Calculated properties

Calculations on the (001) surface of ZrF4 [P21/c] (ending in F over F and Zr) with r2SCAN yield a surface energy of 0.53 J/m². Calculations on the point defect Va_Cd in CaAl2Si2-type BaCd2As2 with HSE06 (remark: further charges may be stable) yield a (2+/0) transition level above the valence band of 0.01 eV, a (2+/0) transition level below the conduction band of 0.98 eV, a (0/1-) acceptor level above the valence band of 0.01 eV, a (0/1-) acceptor level below the conduction band of 0.97 eV, a (1-/2-) double acceptor level above the valence band of 0.05 eV and a (1-/2-) double acceptor level below the conduction band of 0.93 eV. Calculations on CrZrTi2S6 [R3] with HSE06 yield a theoretical smallest valence-to-conduction band separation at the same k-point of 0.54 eV. With r2SCAN, we obtain for ordered VSe0.5S1.5 [Pm, No. 6] a Curie temperature TC of 337 K, a magnetic transition temperature (MFA) of 629 K, a Weiss constant θ of 629 K and a total magnon bandwidth W_mag of 481 meV. With PET-MAD-S 1.6 (machine-learned potential), we obtain for the GaAlNAs(100) surface [Pmn2_1, No. 31] (thickness t = 6.9 Å) a surface energy of 0.73 J/m². With PBEsol, we obtain for SnGeHfO6 [P312] a formation enthalpy of -2.20 eV per atom. Calculations on La4Co3Ge8 [Pmm2, No. 25] with r2SCAN yield an electronic DOS at the Fermi energy of 0.49 per eV per atom. With r2SCAN+DMFT at 600 K, we obtain for MgV4O10 [P-1, No. 2] a proportion of states on the magnetic ions at the poorer edge of the DMFT band gap, defined as 0 if the gap is absent or set by a broad band of 64 %. Measurements on Cs5Cu3I2Cl6 (Cmcm) find an optical gap of 3.74 eV (orthorhombic, 1D chain structure, single crystal, optical measurement). Calculations on Cs5Cu3I2Cl6 [Cmcm, No. 63] with HSE06 yield a theoretical smallest valence-to-conduction band separation at the same k-point of 3.82 eV, a theoretical band gap in the presence of spin-orbit coupling of 3.77 eV and a theoretical lowest direct energy gap with spin–orbit effects of 3.77 eV. Calculations on HfSe2 [R-3m] (at 300 K) with r2SCAN+rVV10 yield a 50% quantile of the κL-weighted phonon frequency distribution for a 100 nm grain size of 57 cm⁻¹ and a 90% quantile of the κL-weighted phonon frequency distribution for a 100 nm grain size of 117 cm⁻¹. Calculations on interstitial Au in SrAu2S2 [I41/amd] with r2SCAN+rVV10 with HSE06 band edges yield a (2-/3-) triple acceptor level above the valence band of 2.40 eV and a (2-/3-) triple acceptor level below the conduction band of 0.03 eV. With r2SCAN, we obtain for BiScS3 [R3c, No. 161] a distance between the nearest scandium and sulfur atoms of 2.56 Å and a distance between the nearest bismuth and sulfur atoms of 2.78 Å. With r2SCAN+rVV10, we obtain for BaLu2Se4 [Pnma, No. 62] a stiffness matrix element C11 of 101 GPa, a stiffness matrix element C12 of 31.8 GPa, a stiffness matrix element C13 of 38.2 GPa, a stiffness matrix element C22 of 109 GPa, a stiffness matrix element C23 of 43.8 GPa and a stiffness matrix element C33 of 107 GPa. Calculations on the ZnBeGe2N4(102) surface [I-4, No. 82] with r2SCAN yield a surface energy of 2.15 J/m². With r2SCAN, we obtain for Ca2PtAuAl4 [Amm2, No. 38] a stiffness matrix element C11 of 121 GPa, a stiffness matrix element C12 of 70.0 GPa, a stiffness matrix element C13 of 20.9 GPa, a stiffness matrix element C22 of 165 GPa, a stiffness matrix element C23 of 44.1 GPa and a stiffness matrix element C33 of 87.3 GPa. With SevenNet-l3i5 (machine-learned potential), we obtain for Mg6GaSn [P4/mmm, No. 123] a compression modulus of 42 GPa.